formula & space group & case & method & remark & result & experimental value \\
\hline
L21 YPd$_{2}$Sn & - & P = 2.5 GPa & DFT-HSE06 & - & calculated E$_{g}$ 0.00 eV & YPd2Sn (Fm-3m) at ambient pressure: band gap 0 eV (a metal, no gap) \\
monoclinic C$_{16}$H$_{18}$O$_{3}$ & P2$_{1}$ & - & DFT-HSE06 & - & calculated smallest direct band-gap energy E$_{g}$,dir 3.45 eV; calculated E$_{g}$^SOC 3.42 eV & - \\
monoclinic LiScP$_{2}$O$_{7}$ & P2$_{1}$ & 300 K & DFT-r2SCAN & - & median free path of the heat carriers 40 nm; median velocity of the phonons responsible for heat conduction 3.4 km s⁻¹; τ$_{median}$ of heat-conducting phonons 9.8 ps & - \\
tetragonal Co$_{2}$NiZn & P4mm & - & r2SCAN + SOC & - & orbital moment μ$_{L}$ of Ni for spins parallel to the c axis 0.031 μ_B; m$_{orb}$(Ni) for M ∥ a 0.032 μ_B & - \\
vertical BN/BiClTe heterostructure of monolayers & - & - & r2SCAN+rVV10 with HSE06 band edges & this method failed a lab check: barrier for holes & valence band lineup (BiClTe measured from BN) 0.773 eV & - \\
monoclinic La$_{8}$PdSn$_{2}$ & C2/m & - & DFT-r2SCAN & - & CIELAB lightness L* 79; redness (a*) 0.00; color parameter b* 3; C* 3 & - \\
orthorhombic Nb$_{3}$VB$_{7}$ & Cmcm & - & DFT-r2SCAN & - & Nb 4d partial density of states at the Fermi level per eV per Nb atom 0.50; V 3d partial density of states at the Fermi level per eV per V atom 0.68; B 2p partial density of states at the Fermi level per eV per B atom 0.059 & - \\
rhombohedral Sr$_{5}$Bi$_{2}$Te$_{2}$ & R3 & - & r2SCANh & - & net spin moment 0.00 Bohr magnetons per atom & - \\